Simulation summary

With r2SCAN, we obtain for intermetallic BaSrMg2Ag2 [No. 63] a mean atomic volume of 30 A^3/atom.
Experiment gives C2H9Ag2N2S3Sb (Pc) a volume of 12.54 Å³/atom (293 K, diffraction). Calculations on C2H9Ag2N2S3Sb [Pc] with r2SCAN+rVV10 yield a mean atomic volume of 12 A^3/atom.
With r2SCAN+rVV10, we obtain for LiTlAgCl5 (lithium thallium silver chloride) [No. 15] a mean atomic volume of 24 A^3/atom.
With r2SCAN, we obtain for MgTi2N3 (magnesium titanium nitride) [No. 12] a mean atomic volume of 10 A^3/atom.
Calculations on Ba4CoFeN4 [Pnma] with r2SCAN yield a mean atomic volume of 22 A^3/atom.
Calculations on intermetallic Zn12Sn [No. 139] with r2SCAN yield a mean atomic volume of 16 A^3/atom.
Calculations on intermetallic FeNi2Rh [No. 123] with r2SCAN yield a mean atomic volume of 12 A^3/atom.
With r2SCAN, we obtain for Ag3C2O8 [No. 14] a mean atomic volume of 13 A^3/atom.
As measured, unstrained RuTa (P4/mmm) has a volume of 15.79 Å³/atom (diffraction). Calculations on tetragonal RuTa (+0.75% strain applied along the [001] axis) with PBEsol yield a mean atomic volume of 16 A^3/atom.
Calculations on intermetallic Sc2Ir3Ga [No. 194] with r2SCAN yield a mean atomic volume of 16 A^3/atom.
In experiments on Sr2GaTaO6 (I4/m), the volume is 12.27 Å³/atom (298 K, diffraction). With r2SCAN, we obtain for Sr2GaTaO6 (strontium gallium tantalum oxide) [No. 87] a mean atomic volume of 12 A^3/atom.
Calculations on intermetallic LiMoRuGa [No. 216] with r2SCAN yield a mean atomic volume of 14 A^3/atom.